We ran HSE06 on Lu4Te3SeS3 [C2] and found that its theoretical Eg (direct) is 2.132 eV.
We ran HSE06 on InAlN2 [R-3m] (+3.6% biaxial strain in the (0001) plane) and found that its theoretical Eg (direct) is 2.775 eV. In the lab, Al0.5In0.5N (alloy, wurtzite, P63mc) shows an optical gap of 2.56 eV (film, sputtered on sapphire, degenerate n-type 10^20-10^21 cm-3, Burstein-Moss shifted).
We ran HSE06 on Zn4SSe3 [P-4m2] and found that its theoretical Eg (direct) is 2.326 eV.
When LaLuS3 [Pnma] is calculated with sX-LDA, the theoretical Eg (direct) is 3.150 eV.
When Ga2MgSSe3 [P1] (+2% uniaxial strain along [001], other dimensions held) is calculated with HSE06, the theoretical Eg (direct) is 2.985 eV, the strain energy per atom is 2.307 meV/atom and the uniaxial stress (tension positive) is 1.553 GPa.
We ran HSE12s on WSBr4 [P-1] (on the lattice of WSCl4) and found that its theoretical Eg (direct) is 2.053 eV and its median energy of optical transitions is 4.464 eV.
When HfLa2MgO6 [R-3] is calculated with HSE06, the theoretical Eg (direct) is 6.453 eV and the hole eff. mass (directional harmonic avg.) is 1.054 m0.
We ran DD-RSH-CAM on HfSrO3 [R3c] (on the lattice of SrTiO3) and found that its theoretical Eg (direct) is 7.598 eV. As measured, HfSrO3 (Pnma) has a band gap of 6.1 eV (film, spectroscopic ellipsometry).